DFT results

[GGA-PBEsol] CNNbTi (P3m1): electrical resistivity at 300 K = 36.4 μΩ-cm
[GGA-PBEsol] AuPt (P4/mmm): electrical resistivity at 300 K = 5.4 μΩ-cm; vs observed: Au0.5Pt0.5 (alloy): resistivity 43.5 μΩ cm (quenched single-phase solid solution, approximate maximum near 50% Au)
[GGA-PBEsol] TaW2 (I4/mmm): electrical resistivity at 300 K = 3.6 μΩ-cm
[GGA-PBEsol] rocksalt LaS, pressurized to 2 GPa: electrical resistivity at 300 K = 13.3 μΩ-cm; vs observed: LaS (cubic, Fm-3m) at ambient pressure: resistivity 25 μΩ cm
[GGA-PBEsol] AuNa (Fd3̄m) (remark: doubtful): electrical resistivity at 300 K = 16.3 μΩ-cm
[r²SCAN] CsCu₂Si (R3̄m): electrical resistivity at 300 K = 26.2 μΩ-cm
[r²SCAN] Y2AlGe2 (Immm): electrical resistivity at 300 K = 27.9 μΩ-cm
[r²SCAN] ZrWN (P3m1), on the lattice of TiWN: electrical resistivity at 300 K = 15.2 μΩ-cm
[GGA-PBEsol] HfN (P63/mmc): electrical resistivity at 300 K = 13.6 μΩ-cm; vs observed: HfN (rock-salt, Fm-3m): resistivity 33 μΩ cm (bulk, approximate)
[GGA-PBEsol] TaW₃ (P4₂/mmc), fixed W₃Mo cell: electrical resistivity at 300 K = 24.6 μΩ-cm
[r²SCAN] hexagonal close-packed Zn: electrical resistivity at 300 K = 8.6 μΩ-cm; vs observed: resistivity 5.8 μΩ cm (hcp, 293 K)
[r²SCAN] Rb (Im-3m): electrical resistivity at 300 K = 5.0 μΩ-cm; vs observed: resistivity 12.5 μΩ cm (bcc, 293.15 K)
[GGA-PBEsol] NbGeSb (P4/nmm): electrical resistivity at 300 K = 36.5 μΩ-cm
[r²SCAN] OsTi (Pm3̄m), fixed HfOs cell: electrical resistivity at 300 K = 9.3 μΩ-cm
[r²SCAN] fluorite-type AuGa₂, pressurized to 2.5 GPa: electrical resistivity at 300 K = 9.5 μΩ-cm; vs observed: AuGa2 (Fm-3m) at ambient pressure: resistivity 13 μΩ cm (295 K, quoted from Jan et al.)
[GGA-PBEsol] D022 Al₃Nb (remark: doubtful): electrical resistivity at 300 K = 21.2 μΩ-cm
[r²SCAN] alpha-Sc, pressurized to 1.5 GPa: electrical resistivity at 300 K = 55.8 μΩ-cm; vs observed: Sc (hcp, P63/mmc) at ambient pressure: resistivity 61 μΩ cm
[GGA-PBEsol] rocksalt CNb, -0.8% (001) biaxial strain: electrical resistivity at 300 K = 16.8 μΩ-cm; vs observed: unstrained CNb (Fm-3m): resistivity 19 μΩ cm
[r²SCAN] AlCoSb (F4̄3m): electrical resistivity at 300 K = 10.1 μΩ-cm
[GGA-PBEsol] CoTe (P6₃/mmc): electrical resistivity at 300 K = 18.3 μΩ-cm
[GGA-PBEsol] WC-type NNb, [112̄0] axis strained uniaxially by -1% (remark: doubtful): electrical resistivity at 300 K = 29.9 μΩ-cm; vs observed: unstrained NNb (phase not stated): resistivity 58 μΩ cm
[r²SCAN] LiCuSb (F-43m): electrical resistivity at 300 K = 8.2 μΩ-cm
[r²SCAN] hexagonal B₂Re: electrical resistivity at 300 K = 6.1 μΩ-cm
[r²SCAN] L12 Al₃Sc: electrical resistivity at 300 K = 6.2 μΩ-cm